Within r²SCAN, Sr2CaPbSe4 (P2/m) is found to have a lattice constant a of 7.549 Å, a lattice constant b of 4.364 Å and a lattice constant c of 7.585 Å. Within r²SCAN, CoIn2 (Fddd) (at 2.5 gigapascals) is found to have a lattice constant a of 5.129 Å, a lattice constant b of 9.390 Å, a lattice constant c of 17.54 Å, a density of 9.074 g/cm³, a mean distance to the nearest neighbour of 2.638 Å and a shortest distance from Co to its first shell of neighbours of 2.632 Å. Experiment gives CoIn2 (CuMg2 type, Fddd) at ambient pressure a density of 8.68 g/cm³. Experiment gives CoIn2 (Fddd) a = 5.282, b = 9.402, c = 17.846 Å (diffraction, on the paper's own axes). Cs3RbS2 (P-4m2) (at 0.5 gigapascals) was studied in r²SCAN, where its lattice constant a equals 5.652 Å, its lattice constant c equals 7.992 Å, its density equals 3.566 g/cm³ and its mean distance to the nearest neighbour equals 3.452 Å. Within r²SCAN, Pb5SnTe6 (C2/m) is found to have a lattice constant a of 7.971 Å, a lattice constant b of 13.81 Å, a lattice constant c of 7.974 Å, a density of 7.706 g/cm³, a mean distance to the nearest neighbour of 3.229 Å and a β of the conventional cell of 109.4 °. FeNi2Se4 (C2/m) was studied in r²SCAN (remark: doubtful), where its lattice constant a equals 12.65 Å, its lattice constant b equals 3.612 Å, its lattice constant c equals 6.264 Å, its density equals 6.504 g/cm³, its mean distance to the nearest neighbour equals 2.447 Å and its β of the conventional cell equals 119.2 °. Within r²SCAN, a Si dopant on a P site in Ag5PO4Te (P4/nmm) (on 1 of 4 sublattice sites) is found to have a lattice constant a of 6.965 Å, a lattice constant c of 7.388 Å, a mean distance from the doped site to its 4 nearest neighbours of 1.642 Å and a change in volume per atom of -0.579 %. Within r²SCAN, Pt substituting for Zr (3-fold site) in hexagonal ZrO (P-62m) (5.56% Pt) is found to have a lattice constant a of 5.288 Å, a lattice constant c of 3.194 Å, a mean distance from the doped site to its 3 nearest neighbours of 2.477 Å and a change in volume per atom of 0.155 %. Within r²SCAN, RbPb2Br5 (I4/mcm) is found to have a lattice constant a of 8.478 Å and a lattice constant c of 14.85 Å. Experimentally, it has a = 8.445, c = 14.593 Å (tetragonal (NH4)Pb2Br5 type, 300 K, synchrotron X-ray powder diffraction). Within r²SCAN, GeSi2 (P3m1) (under uniaxial strain of +1.2% in the [0001] direction) is found to have a lattice constant a of 3.888 Å, a lattice constant c of 9.651 Å, a density of 3.385 g/cm³, a mean distance to the nearest neighbour of 2.382 Å, a shortest distance from Si to its first shell of neighbours of 2.369 Å and a longest distance from Si to its first shell of neighbours of 2.425 Å. TaMo2BC (Pmc21) was studied in PBEsol, where its lattice constant a equals 3.040 Å, its lattice constant b equals 6.109 Å, its lattice constant c equals 6.159 Å, its density equals 11.49 g/cm³ and its mean distance to the nearest neighbour equals 2.315 Å. Within r²SCAN, half-Heusler HfPdSn (-2.4% equibiaxial strain in (111)) is found to have a lattice constant a of 6.258 Å, a density of 10.96 g/cm³, a mean distance to the nearest neighbour of 2.691 Å, a shortest distance from Sn to its first shell of neighbours of 2.696 Å, a longest distance from Sn to its first shell of neighbours of 2.750 Å and a strain normal to the (111) plane of 1.864 %. When unstrained HfPdSn (F-43m) is measured, a = 6.299 Å (diffraction). Within PBEsol, BaLuO6I (P312) is found to have a lattice constant a of 5.547 Å, a lattice constant c of 5.516 Å, a density of 6.047 g/cm³ and a mean distance to the nearest neighbour of 2.022 Å.